Simulation summary

InGaN2 in R-3m by r²SCANh => theoretical band-gap energy 1.7 eV [observed: In0.5Ga0.5N (alloy, wurtzite, P63mc): band gap 1.75 eV (film, 295 K, optical absorption)]
Al₃Zr₂Hf₂ in P6/mmm, +2% biaxial strain in the (0001) plane, other dimensions held by hybrid DFT (HSE06) => theoretical band-gap energy 0.0 eV
Ag₃Nb in P4/nmm, -1.5% uniaxial strain along [001] by DFT (r2SCAN) => theoretical band-gap energy 0.0 eV
Sn₃In₂Na in P3̄m1 by r²SCAN+rVV10 => theoretical band-gap energy 0.0 eV